Simulation summary

With HSE06 hybrid DFT, we obtain for Tl3Sm2TmSe6 (C2/m) (remark: 4f levels left out) a computed band gap E<sub>g</sub> of 1.68 eV.

With MS0, we obtain for NPuTe (P4/nmm, tetragonal) (+3% biaxial strain in the (001) plane) a computed band gap E<sub>g</sub> of 0.00 eV.

With HSE06 hybrid DFT, we obtain for N<sub>4</sub>Sc<sub>4</sub>Ti (I4/m, tetragonal) a computed band gap E<sub>g</sub> of 0.00 eV.

Calculations on Mg<sub>2</sub>P<sub>2</sub>Sr (I4/mmm, tetragonal) with r2SCAN meta-GGA yield a computed band gap E<sub>g</sub> of 1.03 eV.

With HSE06 hybrid DFT, we obtain for Y2AgCu (P4/mmm) a computed band gap E<sub>g</sub> of 0.00 eV.

Calculations on AlH<sub>2</sub>O<sub>10</sub>P<sub>3</sub> (P2<sub>1</sub>/c, monoclinic) with HSE06 hybrid DFT yield a computed band gap E<sub>g</sub> of 8.00 eV.

With r2SCAN0, we obtain for gamma-Ag<sub>2</sub>O<sub>4</sub>W (on the r2SCAN structure) a computed band gap E<sub>g</sub> of 4.36 eV. Experiment gives it a band gap of 3.21 eV (powder, diffuse reflectance).

With HSE06 hybrid DFT, we obtain for BaN<sub>3</sub>W (P1, triclinic) a computed band gap E<sub>g</sub> of 2.34 eV.

With r2SCAN meta-GGA, we obtain for AlIr<sub>2</sub>Zr<sub>2</sub> (Immm, orthorhombic) a computed band gap E<sub>g</sub> of 0.00 eV.

With DFT-LDA, we obtain for RhSnPb (Cmce) (1 + 1 superlattice) a computed band gap E<sub>g</sub> of 0.00 eV.

With HSE06 hybrid DFT, we obtain for Cl<sub>6</sub>Cu<sub>2</sub>K<sub>2</sub>Pd (C2/m, monoclinic) a computed band gap E<sub>g</sub> of 1.81 eV.

Calculations on the (100) AgMgRbTe<sub>2</sub> surface (I-4m2, tetragonal) (11.2 Å film) with r2SCAN meta-GGA yield a computed band gap E<sub>g</sub> of 1.21 eV.

With r2SCAN meta-GGA, we obtain for GaGe<sub>2</sub>Rh (Cmcm, orthorhombic) a computed band gap E<sub>g</sub> of 0.00 eV.

Calculations on BeCO3 (R-3c) with HSE06 hybrid DFT yield a computed band gap E<sub>g</sub> of 6.58 eV.

With HSE06 hybrid DFT, we obtain for C<sub>11</sub>H<sub>8</sub>FN<sub>3</sub>O (Pc, monoclinic) a computed band gap E<sub>g</sub> of 3.03 eV.

Calculations on monoclinic Na2CoPd2O6 (C2/m) with HSE06 hybrid DFT yield a computed band gap E<sub>g</sub> of 2.16 eV.

Calculations on Ca<sub>2</sub>O<sub>3</sub>Sr (P-3m1, trigonal) with an optimally tuned hybrid with spin-orbit coupling yield a computed band gap E<sub>g</sub> of 5.99 eV.

Calculations on Ni2GaSnAl (P2/m) (1 + 1 superlattice) with DFT-LDA yield a computed band gap E<sub>g</sub> of 0.00 eV.

With HSE06 hybrid DFT, we obtain for F<sub>6</sub>GaMgTl (Imma, orthorhombic) a computed band gap E<sub>g</sub> of 6.70 eV.

Calculations on NbVO5 (P4/nmm) (at 9 GPa) with HSE06 hybrid DFT yield a computed band gap E<sub>g</sub> of 3.18 eV.

With HSE06 hybrid DFT, we obtain for AuCuPdSn (P-1, triclinic) a computed band gap E<sub>g</sub> of 0.00 eV.

Calculations on CaSnSr (P4/nmm, tetragonal) with HSE06 hybrid DFT yield a computed band gap E<sub>g</sub> of 0.61 eV.

With DFT-LDA, we obtain for Ag<sub>3</sub>InPd<sub>3</sub>Sb (Imm2, orthorhombic) (+2.4% biaxial strain in the (010) plane) a computed band gap E<sub>g</sub> of 0.00 eV.

Calculations on BaCa<sub>2</sub>OSb<sub>2</sub>Sr (I4mm, tetragonal) (-3.6% biaxial strain in the (001) plane, other dimensions held) with DFT (PBEsol) yield a computed band gap E<sub>g</sub> of 0.29 eV.